| Element | Electron affinity (eV) |
|---|---|
| Rb | 0.49 |
| Sr | 0.052 |
| Y | 0.31 |
| Zr | 0.43 |
| Nb | 0.92 |
| Mo | 0.75 |